Measurements on unstrained Cs2LiInCl6 (R-3m) find a volume of 28.02 Å³/atom (diffraction). We ran HSE06 on Cs2LiInCl6 (space group P-3m1) (-0.75% uniaxial strain along [1-100]) and found that its V/N is 30 Å^3/atom.
We ran r²SCAN on TiMnSi₂ (space group Pbam) (ISPIN = 1) and found that its V/N is 13 Å^3/atom.
When NbMoCN (space group R3m) (at 10 GPa) is calculated with HSE06, the V/N is 10 Å^3/atom.
When SrCuO₄ (space group P1̄) is calculated with PBEsol, the V/N is 13 Å^3/atom.
When a random alloy of NbTiAlC (space group P63/mmc) is calculated with r²SCAN, the V/N is 14 Å^3/atom.
When Zn2TeSe (space group P-4m2) is calculated with PBEsol, the V/N is 25 Å^3/atom.
We ran PET-OMAD-S (machine-learned potential) on Nb4Al (space group Fmmm) (+1.5% uniaxial strain along [001]) and found that its V/N is 17 Å^3/atom.
We ran r²SCAN on La₂Au₂Ge₃ (space group Cmcm) and found that its V/N is 22 Å^3/atom.